Au1 Bi1 Sn2 in Cmcm, no. 63 by r2SCAN+rVV10 → interband contribution to ε$_{2}$ at 0.5 eV 95, interband contribution to ε$_{2}$ at 0.75 eV 69, interband contribution to ε$_{2}$ at 1 eV 51, interband contribution to ε$_{2}$ at 1.25 eV 46, interband contribution to ε$_{2}$ at 1.5 eV 38, interband contribution to ε$_{2}$ at 2 eV 27
A15 Ta3Ge in Pm-3n by DFT (r2SCAN) → net spin moment 0.0 μB/atom
Ca1 O1 Ru2 S5 in Cm, no. 8, +2% uniaxial strain parallel to [100] by DFT (r2SCAN) → D(E) averaged from about 0.2 eV below to about 0.2 eV above E$_{F}$ 0.376 states/eV per atom, E(ε) − E(0) 2.225 meV atom⁻¹, uniaxial stress (tension positive) 2.201 GPa
As1 Mg1 Na1 O4 in Pnma, no. 62 by DFT (r2SCAN) → formation energy per atom -2.1 eV/atom
Ba1 S8 Zr4 in R$\bar{3}$m, no. 166 by r2SCAN+rVV10 → interband contribution to ε$_{2}$ at 3 eV 4.7, interband contribution to ε$_{2}$ at 5 eV 4.1
rutile TiO2 in P42/mnm, Al on Ti's site next to interstitial H by DFT (r2SCAN) (remark: sensitive to the host's soft mode) → E$_{b}$ (($\mathrm{Al_{Ti}}$-$\mathrm{H_{i}}$) (q = 0) formed from $\mathrm{Al_{Ti}}$ (q = -1) + $\mathrm{H_{i}}$ (q = +1), energy cost of separating the pair) 0.13 eV
Ba1 Cr1 F8 Sn2 in P$\bar{1}$, no. 2 by r2SCAN+U+rVV10 → average on-site plus induced spin moment μ$_{s}$ per Cr 4 μ_B
Ni1 Pd1 Se3 in P2$_{1}$/m, no. 11 by DFT (r2SCAN) → formation energy per atom -0.2 eV/atom
Ir2Si in Pnma, (100) surface, 5.3 Å film by DFT (LDA) (remark: doubtful) → D(E) averaged from about 0.2 eV below to about 0.2 eV above E$_{F}$ 0.864 states/eV per atom
a-HfO$_{2}$ covered by crystalline Mo$_{3}$HfC$_{4}$, with 2 O/nm² at the interface by DFT (r2SCAN) (remark: a learned potential made the glass; this method failed its lab check) → effective work function 3.967 eV
CmAsO3 in P21/m by DFT (r2SCAN) → formation energy per atom -2.5 eV/atom
yttrium orthoaluminate in P2$_{1}$/m, no. 11 by DFT (LDA) → lowest q = 0 optical phonon frequency ν$_{opt}$ (minus sign if imaginary) 91.22 cm-1, mean electronic dielectric constant ε$_{∞}$ 3.361, zero-frequency electronic refractive index (directional average) 1.833 [lab value: YAlO3 (Pnma): refractive index = 1.938 (at 589 nm); YAlO3 (orthorhombic distorted perovskite (Pbnm), Pnma): electronic permittivity = 3.625 (single crystal, along b, 300 K, spectroscopic ellipsometry)]
Ca1 Cl1 O2 Sb1 in P2$_{1}$/m, no. 11, (001) in-plane biaxial strain of -2% by PBEsol+D3(BJ) → cell volume per atom 17 Å3/atom
Al1 As4 In3 in P$\bar{4}$3m, no. 215 by hybrid DFT (HSE06) → high-frequency dielectric constant ε$_{∞}$ 10.4, optical refractive index 3.22, birefringence Δn 0.000, reflectivity below the band gap 0.277, electronic polarizability α$_{e}$ 38.5 Å³ per formula unit
Cd1 P1 Se1 Tl1 in R3m, no. 160 by mBJ → electron band mass 0.04 m0
Se8 V1 W3 in P$\bar{6}$m2, no. 187, for T = 600 K by r2SCAN+rVV10 → median phonon MFP for thermal transport 60 nm, median speed of heat-carrying phonons 2.6 km/s, median phonon lifetime (heat-carrying modes) 20 ps